RuAsP (space group No. 31), C replacing P, at the allowed chemical potentials that minimize its formation energy
functional: r2SCAN with HSE06 band edges
remark: further charges may be stable
formation energy with Fermi level at valence band top (charge +1): 2.60 eV
formation energy with Fermi level at valence band top (charge -1): 3.91 eV

RhSi3P3 (space group No. 4)
functional: r2SCAN meta-GGA
largest Pockels coefficient: 0.94 pm/V
largest n3r: 53.7 pm/V
largest n3r over the permittivity along the field: 2.98 pm/V

MnAu (space group P4/mmm), (001) surface, ending in Mn over Au
functional: r2SCAN meta-GGA
work function: 3.22 eV

Ca2Y3Pt2 (space group C2/m)
functional: r2SCAN meta-GGA
width of hyperbolic range: 0.00 eV
mean interband ε2 from 800 to 2500 nm: 35

Zn3TeS2 (space group No. 9), missing Zn atom, on the 4a site, fractional coordinates 0.04, 0.24, 0.5
functional: HSE06 hybrid DFT
transition level above valence band (+2/0): 0.34 eV
transition level below conduction band (+2/0): 2.24 eV
transition level above valence band (0/-1): 0.50 eV
transition level below conduction band (0/-1): 2.08 eV
transition level above valence band (-1/-2): 0.86 eV
transition level below conduction band (-1/-2): 1.72 eV

Tl2PdAs4Se8 (space group No. 2)
functional: r2SCAN+rVV10
energy of formation: -0.23 eV/atom

TiOBr (space group No. 59), at a temperature of 600 K
functional: r2SCAN+U+rVV10
cubic forces at classical thermal displacements percent of harmonic: 24
four phonon percent of heat carrying phonons scattering: 25
tunnelling percent of conductivity: 6

Sr8Ga16S31 (space group P1)
functional: r2SCAN meta-GGA
electron density of states mass: 4.0 m_e
effective density of conduction states at 300 K: 2e+20 per cm³
distance to the next conduction band: 0.32 eV
hole mass: 8.1 m_e
hole density of states mass: 7.2 m_e
effective density of valence states at 300 K: 4.9e+20 per cm³

SrAg2SnSeS3 (space group No. 1)
functional: r2SCAN+rVV10 and r2SCAN
remark: signs depend on the cell's orientation
piezoelectric stress coefficient (e11): -0.12 C/m²
piezoelectric stress coefficient (e12): -0.14 C/m²
piezoelectric stress coefficient (e13): 0.00 C/m²
piezoelectric stress coefficient (e14): -0.03 C/m²
piezoelectric stress coefficient (e15): 0.02 C/m²
piezoelectric stress coefficient (e16): 0.09 C/m²

Ag3BrCl3 (space group No. 11)
functional: r2SCAN+rVV10
states at the Fermi level: 0.57 per eV per atom

KSbTe2 (space group No. 160)
functional: GGA-PBEsol
lowest optical phonon at the zone centre (negative if imaginary): 74.90 cm⁻¹

LaPtPdAl2 (space group P4/nmm), (100) surface, 4.4 Å film
functional: r2SCAN+SOC
remark: doubtful
density of states within about 0.2 eV of the Fermi level: 0.487 states/eV per atom

ordered NiGe0.5Si0.5 (space group No. 11), biaxial ε_∥ = -2%, (001) plane
functional: r2SCAN meta-GGA
density of states within about 0.2 eV of the Fermi level: 0.300 states/eV per atom
energy relative to the unstrained cell: 9.773 meV/atom
mean in-plane stress, positive in tension: -6.078 GPa

ordered Ga0.2Al0.8 (space group No. 139)
functional: r2SCAN meta-GGA
energy of formation: 0.04 eV/atom

YHfPt4Si2 (space group Amm2)
functional: r2SCAN meta-GGA
field gradient Vzz (Y): -3.53 ×10²¹ V/m²
field gradient's asymmetry (Y): 0.30
field gradient's asymmetry (Hf): 0.54

Ta10Ga6N (space group No. 162)
functional: r2SCAN meta-GGA
quadrupole coupling size (N): 0.121 MHz
highest NQR line (N): 0.091 MHz

Sr2FeCuSn4 (space group No. 38)
functional: r2SCAN meta-GGA
mean Bader basin volume (Sr): 20.5 Å³
mean Bader basin volume (Fe): 18.4 Å³
mean Bader basin volume (Cu): 18.7 Å³
mean Bader basin volume (Sn): 32.2 Å³

Li3Tl (space group Fm-3m), +0.5% biaxial strain in the (111) plane
functional: GGA-PBEsol
volume: 18.0 Å³/atom
measured: unstrained Li3Tl (Fm-3m): volume = 18.55 Å³/atom (diffraction)

FrKI2 (space group No. 166)
functional: r2SCAN+rVV10
mean Bader charge (Fr): 0.81 e
mean Bader charge (K): 0.83 e
mean Bader charge (I): -0.82 e

a-In0.48Sn0.2W0.2Zn0.12Ox
functional: r2SCAN+rVV10
remark: a learned potential made the glass
density: 6.712 g/cm³
Young's modulus: 86.607 GPa
mean coordination of the cations: 5.388
mean bond length: 2.054 Å
formation energy: -1.890 eV/atom

LaPtGa2 (space group No. 63)
functional: r2SCAN meta-GGA
states at Fermi level with spin-orbit coupling: 0.60 per eV per atom

CoRh5 (space group No. 123)
functional: r2SCAN + spin-orbit coupling
orbital moments (spins along c, Co): 0.089 μB
orbital moments (spins along a, Co): 0.080 μB

RbAlSiO4 (space group No. 173)
functional: r2SCAN shifted to the HSE06 gap
refractive index at 589 nm (across c): 1.55
refractive index at 589 nm (along c): 1.54
measured: refractive index = 1.53 (hexagonal, nepheline type, at 589 nm, in the basal plane), refractive index = 1.526 (hexagonal, nepheline type, at 589 nm, along c)

Hf2Co2Au (space group No. 127)
functional: HSE06 hybrid DFT
density of states within about 0.2 eV of the Fermi level: 0.477 states/eV per atom

Zr4C2Te (space group No. 166)
functional: r2SCAN meta-GGA
magnetisation: 0.033 T
spin polarisation at Fermi level: 64 %

Pt2CdGe (space group Pmmn)
functional: r2SCAN meta-GGA
mean Bader basin volume (Pt): 21.1 Å³
mean Bader basin volume (Cd): 18.2 Å³
mean Bader basin volume (Ge): 13.0 Å³

Rh3F4 (space group No. 143)
functional: r2SCAN meta-GGA
energy of formation: -1.31 eV/atom

C14H13BClF2N3O (space group No. 2)
functional: r2SCAN+rVV10
quadrupole coupling size (O): 8.66 MHz
highest NQR line (O): 2.54 MHz
field gradient Vzz (Cl): 34.5 ×10²¹ V/m²
field gradient's asymmetry (Cl): 0.15
quadrupole coupling size (Cl): 68.1 MHz
highest NQR line (Cl): 34.2 MHz

Sc4Ag2ZnIn (space group R-3m)
functional: r2SCAN meta-GGA
plasma frequency: 3.78 eV
rms Fermi velocity: 4.08 ×10⁵ m/s
resistivity times mean free path: 14.9 ×10⁻¹⁶ Ω m²
lowest plasma frequency: 3.77 eV
highest plasma frequency: 3.80 eV
resistivity times mean free path along best axis: 14.6 ×10⁻¹⁶ Ω m²

LiLaOSe (space group P4/nmm)
functional: r2SCAN meta-GGA
energy above hull: 0.0 meV/atom
cohesive energy: 5.41 eV/atom
density: 5.26 g/cm³

Ir8Ni (space group No. 139), uniaxial strain ∥ [100]: +1.5%, transverse dimensions constant
functional: GGA-PBEsol
density of states within about 0.2 eV of the Fermi level: 1.089 states/eV per atom
energy relative to the unstrained cell: 6.136 meV/atom
uniaxial stress, positive in tension: 9.160 GPa

SrZnGa2Si (space group No. 44)
functional: r2SCAN meta-GGA
colour CIELAB (L*): 79
colour CIELAB (a*): -1
colour CIELAB (b*): -4
colour CIELAB (C*): 4